First-principles data

Q: What does optB88-vdW give for NaInO2 in R-3m?
A: The mean atomic volume is 12.9 Å³/atom.

Task: estimate the r²SCAN result for TiZrF6 in Fm-3m.
Answer: mean atomic volume 17.3 Å³/atom
Experimentally, it has a volume of 17.29 Å³/atom (diffraction).